monoclinic rubidium uranium fluoride (Rb₃UF₇) in Cm | r²SCAN+U | S_vib at 50 K 62 J/(mol K) | S_vib at 100 K 152 J/(mol K) | S_vib at 200 K 290 J/(mol K) | S_vib at 298 K 387 J/(mol K) | S_vib at 600 K 570 J/(mol K) | S_vib at 1000 K 708 J/(mol K)
rhombohedral silver nickel telluride (AgNiTe₂) in R3̄m | PBEsol+DMFT | γ 7.520 mJ/(mol K²)
CaMnZr2N4 in Cmcm | r2SCAN meta-GGA | E_hull 72 meV per atom | cohesion energy 5.94 eV/atom | D(E_F) 0.12 per eV per atom | γ_band 2.32 mJ/(mol K²) | mass per unit volume 5.39 g cm⁻³
Sr2WN3 in P-1 | r2SCAN meta-GGA | S_vib at 50 K 15.6 J/(mol K) | S_vib at 100 K 50.4 J/(mol K) | S_vib at 200 K 111.6 J/(mol K) | S_vib at 298 K 156.6 J/(mol K) | S_vib at 600 K 249.0 J/(mol K) | S_vib at 1000 K 322.2 J/(mol K)
clinopyroxene ZnSiO3 in C2/c | r2SCAN meta-GGA | isochoric heat capacity C_V at T = 50 K 13.0 J/(mol K) | isochoric heat capacity C_V at T = 100 K 34.0 J/(mol K) | isochoric heat capacity C_V at T = 200 K 65.0 J/(mol K) | isochoric heat capacity C_V at T = 298 K 84.0 J/(mol K) | isochoric heat capacity C_V at T = 600 K 109.5 J/(mol K) | isochoric heat capacity C_V at T = 1000 K 118.5 J/(mol K); vs observed: heat capacity = 84.8 J/(mol K) (monoclinic, 298 K)
BaHf3N4 in P63/mmc | r2SCAN meta-GGA | E_hull 64 meV per atom | cohesion energy 6.72 eV/atom | D(E_F) 0.25 per eV per atom | γ_band 4.80 mJ/(mol K²) | mass per unit volume 11.24 g cm⁻³ | formation enthalpy with spin-orbit coupling -1.678 eV/atom
monoclinic ZrO2 in P21/c | DFT (PBEsol) | min. optical phonon freq. at Γ (imag. as negative) 106.2 cm⁻¹ | directionally averaged linear coefficient of thermal expansion (CTE) at 300 K 5.636 ppm/°C | mode-averaged Grüneisen parameter at T = 300 K 1.074 | C_p at 300 K 56.91 J/(mol K) | standard entropy at 298.15 K 50.25 J/(mol K); vs observed: linear thermal expansion coefficient = 7.7 10⁻⁶/K (monoclinic), heat capacity = 55.5 J/(mol K) (298 K, unstabilized), standard entropy = 50.4 J/(mol K) (298.15 K, evaluated compilation)
trigonal TiNb₂Ir₉ intermetallic in P3̄m1 | DFT (PBEsol) | directionally averaged linear coefficient of thermal expansion (CTE) at 300 K 6.086 ppm/°C | mode-averaged Grüneisen parameter at T = 300 K 2.274 | C_p at 300 K 291.0 J/(mol K) | standard entropy at 298.15 K 393.7 J/(mol K)
orthorhombic magnesium nickel arsenide (MgNi₂As) in Cmcm | r2SCAN meta-GGA | E_hull 74 meV per atom | cohesion energy 3.79 eV/atom | D(E_F) 0.45 per eV per atom | γ_band 4.28 mJ/(mol K²) | mass per unit volume 6.50 g cm⁻³
Ba3In2O5Se in P4/mmm | r2SCAN meta-GGA | isochoric heat capacity C_V at T = 50 K 85 J/(mol K) | isochoric heat capacity C_V at T = 100 K 156 J/(mol K) | isochoric heat capacity C_V at T = 200 K 218 J/(mol K) | isochoric heat capacity C_V at T = 298 K 242 J/(mol K) | isochoric heat capacity C_V at T = 600 K 265 J/(mol K) | isochoric heat capacity C_V at T = 1000 K 271 J/(mol K)
tetragonal Ca₉In₄ intermetallic in I4/m | r2SCAN meta-GGA | E_hull 21 meV per atom | cohesion energy 2.61 eV/atom | D(E_F) 0.80 per eV per atom | γ_band 24.4 mJ/(mol K²) | mass per unit volume 3.17 g cm⁻³
tetragonal yttrium ruthenium zinc carbide (YRu₂Zn₂C) in P4/mmm | PBEsol+DMFT | γ 5.976 mJ/(mol K²)